DFT results

| Crystal | Symmetry | Case | Theory | Result | observed |
|---|---|---|---|---|---|
| cubic Pr3Tl | No. 221 | - | r2SCAN meta-GGA | absolute local spin moment on Pr with SOC included and 4f moments omitted 0.26 μB; net spin magnetic moment with spin-orbit coupling, excluding 4f moments 1.19 μB per formula unit | - |
| Ga2O3 | Pnma | +0.75% uniaxial strain along [100] | PET-OMat-S+D3(BJ) (machine-learned potential) | mean atomic volume 11.9 A^3/atom | unstrained Ga2O3 (C2/m): volume = 10.44 Å³/atom (273 K, diffraction) |
| tetragonal Mn2Zr2CSi2 | No. 139 | - | GGA-PBEsol | transverse elastic wave velocity in the polycrystal 4.348 km/s; elastic Debye temperature θ_D 601.7 K | - |
| trigonal ZnC2O4·4H2O | No. 152 | - | r2SCAN+rVV10 | specific isochoric heat capacity c_v at T = 298 K 1.08 J g⁻¹ K⁻¹ | - |